First-principles data

* B2AsSb (No. 160), at 2 GPa: DFT-PBEsol lowest optical phonon at the zone centre (negative if imaginary) 109.4 cm⁻¹, mean lattice thermal conductivity at 300 K 306.3 W/(m K), lattice thermal conductivity across the c axis at 300 K 357.7 W/(m K), lattice thermal conductivity along the c axis at 300 K 203.3 W/(m K), mean lattice thermal conductivity at 300 K with a single isotope of each element 381.0 W/(m K)
* LiBaLuS3 (C2/m): DFT (r2SCAN) electronic permittivity by r2SCAN 5.11
* KCaF3 (potassium calcium fluoride) (No. 167), temperature: 300: PET-OMAD, anharmonic (SCPH), static frequency at 300 K (on a structure that the potential relaxed and DFT didn't) static frequency of the lowest optical mode at Γ at 300 K by SCPH in a learned potential 28 cm⁻¹
* BaGe3Se6 (No. 1): hybrid DFT (HSE06) calculated least direct gap 2.20 eV
* HfZrSn2S8 (Pm), sheet, 1 layer: rev-vdW-DF2 cleavage energy 0.29 J/m2
* MgBa2F6 (No. 164): hybrid DFT (HSE06) volume 14.4 Å³/atom
* ZB gallium arsenide: DFT-PBEsol hole mass (harmonic mean over directions) 0.066 m_e; vs experiment: hole mass = 0.5 m_e (zinc blende)
* Na2CuFe2O6 (P312): DFT (r2SCAN) volume 11.1 Å³/atom
* SiSe2 (silicon diselenide) (No. 33): r2SCAN+rVV10 density 4.07 g/cm³, energy above competing phases 33 meV/atom, cohesive energy 3.88 eV/atom; vs experiment: SiSe2 (Ibam): density = 3.65 g/cm³; SiSe2 (phase not stated): cohesive energy = 3.61 eV per atom (heats of formation)
* Co2FeH2 (No. 194): DFT-PBE volume 7.4 Å³/atom
* ScNbOs2 (Fm-3m): DFT (r2SCAN) volume 16.1 Å³/atom
* AgI (Fm-3m): GW (G₀W₀@PBE) calculated band gap 1.54 eV; vs experiment: AgI (P63mc): band gap = 2.8 eV